With DFT (r2SCAN), we obtain for HfAg2 (P4/nmm, tetragonal) (pressurized to 7.5 GPa) a lowest optical phonon frequency at Γ (imaginary shown as negative) of 71.50 cm^-1. With hybrid DFT (HSE06), we obtain for Sc2TaN3O (Immm, orthorhombic) a lowest optical phonon frequency at Γ (imaginary shown as negative) of -292.7 cm^-1. With MACE-MPA-0 (machine-learned potential), we obtain for Mg3Y2La (P4/mmm, tetragonal) a lowest optical phonon frequency at Γ (imaginary shown as negative) of 69.52 cm^-1. With PET-MAD-S 1.6+D3(BJ) (machine-learned potential), we obtain for In4AlGaP2As4 (Cm, monoclinic) a lowest optical phonon frequency at Γ (imaginary shown as negative) of 44.06 cm^-1. With PET-OMAD-S (machine-learned potential), we obtain for Ga4AlP5 (I-4, tetragonal) a lowest optical phonon frequency at Γ (imaginary shown as negative) of 105.6 cm^-1. With DFT (PBEsol), we obtain for Fe8Co2SnGe (I4/mmm, tetragonal) a lowest optical phonon frequency at Γ (imaginary shown as negative) of 124.4 cm^-1. Calculations on CdZn4Se5 (R3m, rhombohedral) with hybrid DFT (HSE06) yield a lowest optical phonon frequency at Γ (imaginary shown as negative) of 32.19 cm^-1. With r2SCAN+D3(BJ), we obtain for Ga2TeS (P-3m1) a lowest optical phonon frequency at Γ (imaginary shown as negative) of 20.10 cm^-1. Calculations on InGa6N7 (R3m, rhombohedral) with PET-OMAD-S (machine-learned potential) yield a lowest optical phonon frequency at Γ (imaginary shown as negative) of 53.77 cm^-1, a lattice thermal conductivity at 300 K, averaged over x, y and z of 78.77 W/mK, an in-plane (⊥ c) lattice thermal conductivity at 300 K of 92.39 W/mK, a c-axis lattice thermal conductivity at 300 K of 51.52 W/mK and an isotopically pure lattice thermal conductivity κ_pure at 300 K, averaged over x, y and z of 90.83 W/mK. With PET-OMAD-S (machine-learned potential), we obtain for Cu2HgTiSe2Te2 (Fmm2, orthorhombic) a lowest optical phonon frequency at Γ (imaginary shown as negative) of 27.74 cm^-1. Calculations on chalcopyrite MgSiN2 (I-42d, tetragonal) with DFT (PBEsol) yield a lowest optical phonon frequency at Γ (imaginary shown as negative) of 292.0 cm^-1, a lattice thermal conductivity at 300 K, averaged over x, y and z of 58.79 W/mK, an in-plane (⊥ c) lattice thermal conductivity at 300 K of 61.53 W/mK, a c-axis lattice thermal conductivity at 300 K of 53.31 W/mK and an isotopically pure lattice thermal conductivity κ_pure at 300 K, averaged over x, y and z of 62.48 W/mK. Experimentally, MgSiN2 (Pna21) has a thermal conductivity of 23 W/(m K) (ceramic, 300 K), a thermal conductivity of 21.9 W/(m K) (ceramic) and a thermal conductivity of 23 W/(m K) (polycrystal, 300 K). With DFT (r2SCAN), we obtain for Au2ZnIn2Se4S (Cm, monoclinic) (remark: doubtful: this method may have relaxed the cell to another structure than the given one) a lowest optical phonon frequency at Γ (imaginary shown as negative) of 27.39 cm^-1.